When mobile electrons in tantalum molybdenum nitride TaMoN [P4/nmm] is calculated with r2SCAN with spin–orbit coupling (remark: The undoped crystal's own electrons and holes change the coefficient by 10 μV/K or more up to 10²¹ per cm³ at 300 K, up to 10²¹ at 600 K and up to 10²¹ at 900 K, and the second set's often at heavier doping and lower temperature too. Those values, of which some even have their sign reversed, hang on the overlap, and on giving electrons and holes the same relaxation time. r2SCAN can close a real gap. HSE06 gives these bands no gap), the 900 K Seebeck coefficient when doped to 1e+18 carriers per cubic centimeter is 7 uV/K, the 900 K Seebeck coefficient when doped to 1e+19 carriers per cubic centimeter is 7 uV/K, the 900 K Seebeck coefficient when doped to 1e+20 carriers per cubic centimeter is 7 uV/K and the 900 K Seebeck coefficient when doped to 1e+21 carriers per cubic centimeter is 10 uV/K.
When the strontium copper silicide Sr3Cu9Si2 [Immm] is calculated with r2SCAN, the n(Cu 3d) per atom summed over filled states is 9.8, the centre of gravity of the occupied Cu 3d states with respect to the Fermi energy is -3.18 eV, the n(Si 3p) per atom summed over filled states is 3.7 and the centre of gravity of the occupied Si 3p states with respect to the Fermi energy is -3.24 eV.
When Ag2SnGeSe4 [Pmn21] is calculated with r2SCAN+rVV10 shifted to the HSE06 gap, the theoretical absorption onset relative to the band gap is 0.19 eV, the direct absorption onset at α = 10 μm⁻¹ is 1.76 eV, the α at 589 nm (direct transitions only) is 21 per μm and the maximum theoretical PV efficiency for a 0.5-micrometer-thick absorber (direct absorption only) is 24.8 %.
We ran r2SCAN+rVV10 on the thallium barium bromide TlBaBr3 [Cmcm] and found that its centre of gravity of the occupied Br 4p states with respect to the top of the valence band is -1.12 eV.
When Tb6OsI10 [P-1] is calculated with r2SCAN+rVV10, the average on-site IFC (Tb) is 109 N/m, the average on-site IFC (Os) is 253 N/m and the average on-site IFC (I) is 53 N/m.
As measured, CsYTe3O8 (R-3) has a volume of 17.48 Å³/atom (298 K, diffraction). When CsYTe3O8 [R-3] is calculated with BLYP, the volume per atom is 19 Å3/atom.
We ran r2SCAN on the calcium bismuth nitride Ca7Bi3N2 [Cmmm] and found that its elongation of the equilibrium crystal shape is 1.11, its flatness of the equilibrium crystal shape is 3.102, its area fraction of the dominant facet family in the Wulff shape is 63 %, its weighted surface energy of the Wulff shape is 0.45 J/m2, its formation energy at a particle size of 5 nm is -0.990 eV/atom and its Wulff shape sphericity Ψ is 0.72.
We ran HSE06 on Mg3Mn2Si4O14 [C2/c] and found that its theoretical smallest direct band-gap energy E_g,dir is 3.99 eV.
We ran MACE-MPA-0 (machine-learned potential) on CaScLi2Ga2 intermetallic [P-3m1] (keeping the CaScCu2Ga2 lattice) (remark: without LO-TO splitting) and found that its highest-frequency Γ mode without LO–TO splitting is 420 1/cm.
When the zinc cobalt fluoride ZnCoF6 [R-3] is calculated with r2SCAN+U, the energy above the convex hull is 0.0 meV per atom and the volumetric mass density is 4.40 g/cm^3.
We ran r2SCAN on Yb2AlSbO6 [I4/m] and found that its total spin moment M_spin with spin–orbit coupling (SOC) is 0.11 μB per formula unit.
When hole carriers in mercury beryllium telluride Hg2BeTe3 [Cmc21] is calculated with HSE06 with spin–orbit coupling, the highest power factor normalised by the relaxation time at 300 K is 3.7 ×10¹⁰ W/(m K² s), the highest power factor normalised by the relaxation time at 600 K is 12 ×10¹⁰ W/(m K² s) and the highest power factor normalised by the relaxation time at 900 K is 22 ×10¹⁰ W/(m K² s).
We ran r2SCAN on the 121Sb Mössbauer spectrum of SrAg6Sb2 [P4/mmm] and found that its antimony isomer shift referenced to InSb is -0.31 mm/s, its Mössbauer quadrupole coupling of antimony is -11.77 mm/s, its electric field gradient V_zz at Sb is 26.8 ×10²¹ V/m² and its EFG asymmetry parameter η at the Sb site is 0.00.
When C12H14N2NiO4 [C2/c] is calculated with r2SCAN+rVV10, the rigidity modulus is 9.7 GPa, the Young's modulus is 26.8 GPa, the Poisson ratio (ν) is 0.38, the volumetric mass density is 1.67 g/cm^3, the inverse volume compressibility is 34.8 GPa and the universal anisotropy index A^U is 3.6.
When Sb2OSeS [P21/m] is calculated with HSE06+D3, the volume per atom is 21 Å3/atom.
We ran r2SCAN on Zn3S2Se [P-4m2] and found that its volume per atom is 21 Å3/atom.